Simulation summary

| Formula | Symmetry | Case | Method | Remark | Theoretical direct gap Eg,dir [eV] | observed |
|---|---|---|---|---|---|---|
| Rb2HfF6 | P-3m1 | - | PBEsol | - | 7.260 | - |
| BN | Fmm2 | shear strain of +1.5% between the [100] and [010] directions | LDA | doubtful: the k-points may have missed a band edge, or a crossing of bands | 4.389 | BN (hexagonal (h-BN), P63/mmc): smallest direct gap = 6.45 eV (film, doped, 300 K, photocurrent excitation spectroscopy) |
| 1T-HfSe2 | P-3m1 | under uniaxial strain of +2% in the [0001] direction, other dimensions fixed | sX-LDA | - | 1.782 | unstrained HfSe2 (1T, P-3m1): smallest direct gap = 2.02 eV (reflectivity) |
| KPS | P21/m | - | SCAN | - | 0.654 | - |
| SnPb3Cd2S6 | P3m1 | constrained to the Mg2Pb3SnS6 lattice | LDA | - | 0.427 | - |
| CsK3Au2Sb2 | Pm | on the lattice of CsK3Au2As2 | HSE06 | - | 1.526 | - |
| Rb2NaSbO4 | I-4 | - | B1WC | - | 4.297 | - |
| AgPS | Pnma | pressurized to 1.5 GPa | HSE06 | - | 1.077 | - |